Simulation summary

When Ba2TiPbO6 [Fm-3m] is calculated with DFT-HSE06, the calculated widest gap in the density of states around EF is 2.896 eV and the calculated energy gap between occupied and unoccupied states is 2.896 eV.
When the neutral selenium vacancy in a sheet of Sb2 Se2 Te1 (periodic cell with 35 atoms) is calculated with HSE06@PBE, the calculated widest gap in the density of states around EF is 0.708 eV and the calculated energy gap between occupied and unoccupied states is 0.708 eV.
When neutral interstitial lithium in Al1 As3 Ga1 In1 [Imm2] (periodic cell with 30 atoms) is calculated with PBE+D3, the calculated widest gap in the density of states around EF is 0.278 eV and the calculated energy gap between occupied and unoccupied states is 0.000 eV.
We ran HSE06@PBE on a bismuth-on-germanium substitution in Ge1 Hf1 O4 [P63mc] (1 of 6 replaced) and found that its calculated widest gap in the density of states around EF is 3.347 eV, its calculated energy gap between occupied and unoccupied states is 1.524 eV, its total spin magnetic moment of the cell is 1 μ_B and its largest local magnetic moment (spin contribution) is 0.152 μ_B.
When an indium-on-zinc substitution (site 1 of 3) in Mg1 O4 Zn3 [P3m1] (In doping level: 16.7%) is calculated with HSE03, the calculated widest gap in the density of states around EF is 0.422 eV and the calculated energy gap between occupied and unoccupied states is 0.000 eV. In experiments on Mg1 O4 Zn3 (alloy, P63mc), the band gap is 3.83 eV (film, optical absorption).
We ran HSE06@PBE on a gallium-on-indium substitution in corundum-type indium sesquioxide [R-3c] (Ga doping level: 25%) and found that its calculated widest gap in the density of states around EF is 2.615 eV and its calculated energy gap between occupied and unoccupied states is 2.615 eV. When undoped In2O3 (corundum type, R-3c) is measured, the band gap is 3.0 eV (approximate).
We ran PBE0 on O8 Pb5 Zn3 [P4mm] and found that its calculated widest gap in the density of states around EF is 2.435 eV and its calculated energy gap between occupied and unoccupied states is 2.435 eV.
When the neutral selenium vacancy (site 5 of 5) in Be3 Cd1 Hg1 Se5 [Imm2] (periodic cell with 50 atoms) is calculated with r2SCAN0, the calculated widest gap in the density of states around EF is 3.098 eV and the calculated energy gap between occupied and unoccupied states is 3.098 eV.
When Sb substituting for Se in RbAu3Se2 [P-3m1] (25% Sb) is calculated with DFT-r2SCAN, the calculated widest gap in the density of states around EF is 0.770 eV and the calculated energy gap between occupied and unoccupied states is 0.000 eV.
When the neutral sulfur vacancy in paraelectric antimony sulfide iodide [Pnma] (periodic cell with 24 atoms) is calculated with PBE0@PBE, the calculated widest gap in the density of states around EF is 2.727 eV and the calculated energy gap between occupied and unoccupied states is 2.727 eV. When undoped SbSI (paraelectric, Pnma) is measured, the optical gap is 1.95 eV (300 K, optical absorption edge).
When a neutral Al interstitial in Sc2GaAlO6 [R3] (40-atom cell) is calculated with PBE0 (remark: doubtful: a missing or small moment may come from starting with too little spin, or none), the calculated widest gap in the density of states around EF is 3.303 eV, the calculated energy gap between occupied and unoccupied states is 0.000 eV, the total spin magnetic moment of the cell is 0.000 μ_B and the largest local magnetic moment (spin contribution) is 0.000 μ_B.
We ran HSE06+D3(BJ)-ATM on neutral yttrium on the lanthanum site in Al2 La1 O6 Y1 [Imm2] (periodic cell with 60 atoms) and found that its calculated widest gap in the density of states around EF is 5.804 eV and its calculated energy gap between occupied and unoccupied states is 5.804 eV.